Crystal	Symmetry	Case	Theory	Remark	Result	expt.
alpha-SrSiO3	C2/c	-	HSE06	-	computed minimum direct energy gap 6.48 eV; computed Eg^SOC 6.43 eV	-
Rb3PbCr2Br9	Cm	-	r²SCAN+U+rVV10	-	Vzz at the Pb nucleus -5.64 ×10²¹ V/m²; EFG asymmetry (Pb) 0.65	-
Cs2AgCeBr6	Fm-3m	-	r²SCAN+U	-	∂Eg/∂p -4.7 meV/GPa; computed hydrostatic deformation potential of the gap (dE_g/dlnV) 0.11 eV; computed logarithmic volume derivative of the minimum direct bandgap 0.11 eV; d ln μ/d ln V of the magnetic moment μ 0.00; B 23.2 GPa	-
SrMg5P4 (0001)	P-3m1	terminated by half a layer of Mg over P, from the bulk band edges	HSE06	-	conduction band minimum below the vacuum level 2.3 eV	-
SrZr0.5Sn0.5O3/KTaO3 on KTaO3(001)	-	-	a dielectric-dependent hybrid with spin–orbit coupling	this method failed a lab check: barrier for electrons	CBO (second layer relative to the first layer) -2.616 eV	-
hcp Ni	P63/mmc	-	PBEsol	-	minority-spin electron-phonon coupling constant λ 0.51; minority-spin transport electron-phonon coupling constant 0.57	-
Sb4S5	P21	-	rVV10	without LO-TO splitting	highest optical phonon frequency at Γ 322 1/cm	-
CdZn4Te5	R3m	light: 520, lifetime: 1, gap: HSE06, bands: semilocal	HSE06, with r²SCAN's spin-orbit correction	-	computed cell absorber Eg 1.75 eV	-
perovskite LiNiH3	-	electrons	HSE06 with spin–orbit coupling	-	Seebeck coefficient at 300 K and a carrier concentration of 1e+18 cm⁻³ -4 μV/K; Seebeck coefficient at 300 K and a carrier concentration of 1e+19 cm⁻³ -4 μV/K; Seebeck coefficient at 300 K and a carrier concentration of 1e+20 cm⁻³ -3 μV/K; Seebeck coefficient at 300 K and a carrier concentration of 1e+21 cm⁻³ 1 μV/K	-
Ag2B2SeS3	C2	electrons	HSE06 with spin–orbit coupling	-	maximum PF/τ at 300 K 4.1 ×10¹⁰ W/(m K² s); maximum PF/τ at 600 K 15 ×10¹⁰ W/(m K² s); maximum PF/τ at 900 K 30 ×10¹⁰ W/(m K² s)	-
C14H16O	P-1	-	r²SCAN with spin–orbit coupling	-	valence-band spin splitting 0.00 meV; valence-band spin-splitting strength αv 0.00 eV Å; spin-splitting energy ΔE (CB) 0.00 meV; conduction-band spin-splitting coefficient α 0.00 eV Å	-
YFe(AsO4)2	I-4m2	-	r²SCAN+U	-	G-modulus 61.2 GPa; modulus of elasticity 161 GPa; Poisson ratio (ν) 0.31; mass per unit volume 4.85 g/cc; B 138 GPa; universal anisotropic index 1.1	-
Ag2In2GeSe6	Cc	-	r²SCAN+rVV10	-	mean Bader charge on silver atoms 0.37 e; mean Bader charge on indium atoms 1.14 e; mean Bader charge on germanium atoms 1.05 e; mean Bader charge on selenium atoms -0.68 e	-
ferroelectric orthorhombic HfO2	-	substitutional H impurity at the O site (4-fold site), with 6.25% hydrogen	HISS	-	computed maximum gap around the Fermi energy 4.558 eV; computed ε(lowest unoccupied) − ε(highest occupied) 1.322 eV; net spin magnetic moment per cell 1 μB; highest spin moment of any atom 0.087 μB	undoped HfO2 (phase not stated): band gap = 5.68 eV (approximate value)
MgRh2Ir	Cmmm	-	r2SCAN	-	G-modulus 113 GPa; modulus of elasticity 292 GPa; Poisson ratio (ν) 0.29; mass per unit volume 12.3 g/cc; B 227 GPa; universal anisotropic index 0.93	-
EuIrSn2	Cmcm	-	PBEsol	-	current-weighted carrier mean free path ℓ (300 K) 8.2 nm; current spin polarisation magnitude abs(P) 0.0 %	-
IBr3Cl	P1	-	r²SCAN+rVV10	-	enthalpy of formation -0.1 eV/atom	-
KBiCl4	C2/c	-	r²SCAN+rVV10	-	mean Bader charge on potassium atoms 0.87 e; mean Bader charge on bismuth atoms 1.74 e; mean Bader charge on chlorine atoms -0.65 e	-
MgHfCuAu	F-43m	-	r2SCAN	-	Drude plasma frequency 4.91 eV; r.m.s. Fermi speed 6.04 ×10⁵ m/s; λ × ρ0 13.2 ×10⁻¹⁶ Ω m²	-
FeAuF6	R-3	-	r²SCAN+U	-	magnetic Curie temperature 598 K; mean-field estimate of the ordering temperature 859 K; Weiss temperature θW -662 K; magnon bandwidth 218 meV; spin-wave stiffness 605 meV Å²; micromagnetic exchange constant 6.8 pJ/m	-
Sr4HfO6	R-3c	-	GW (G0W0 from r²SCAN)	-	computed minimum direct energy gap 6.00 eV; VBM quasiparticle weight Z 0.77; spectral weight of the quasiparticle peak at the CBM 0.84; computed Eg^SOC 5.95 eV; computed SOC-corrected minimum direct gap 5.95 eV	-
Sr2Cu2Sn	Immm	119Sn Mössbauer spectrum	r2SCAN	-	Sn Mössbauer isomer shift with respect to CaSnO3 or SnO2 1.72 mm/s; Sn Mössbauer ΔEQ -0.19 mm/s; Vzz at the Sn nucleus 2.28 ×10²¹ V/m²; EFG asymmetry (Sn) 0.31	-
Fe3Pt12Al	P4/mmm	biaxial ε∥ = +1.5%, (001) plane	HISS	-	computed electronic band gap 0.0 eV	-
CsNiI3	P63/mmc	-	HSE06	-	computed electronic band gap 2.7 eV	optical gap = 1.47 eV (powder, diffuse reflectance)